First-principles data

We ran GGA-PBEsol on orthorhombic ordered Al₀.₈Ga₀.₂N [Immm, No. 71] and found that its ΔH_f is -1.11 eV per atom.
When monoclinic ordered InP₀.₅As₀.₅ [Pm, No. 6] (+1.6% biaxial strain in the (001) plane) is calculated with PET-MAD-S 1.6 (machine-learned potential), the mean atomic volume is 27.6 Å^3/atom.
We ran r2SCAN+rVV10 on Li2CeAcTe4 [P2/m] and found that its magnitude of the spin contribution to the cerium magnetic moment in the presence of SOC is 1.04 μB.
Experimentally, BaSi2 (orthorhombic, Pnma) has a highest zone-centre phonon of 486 cm⁻¹ (film, Raman microscopy). When EuGe2-type BaSi₂ (+3.6% shear strain between [0001] and [1-100]) is calculated with HSE (remark: without LO-TO splitting), the highest-frequency Γ mode without LO–TO splitting is 419 1/cm.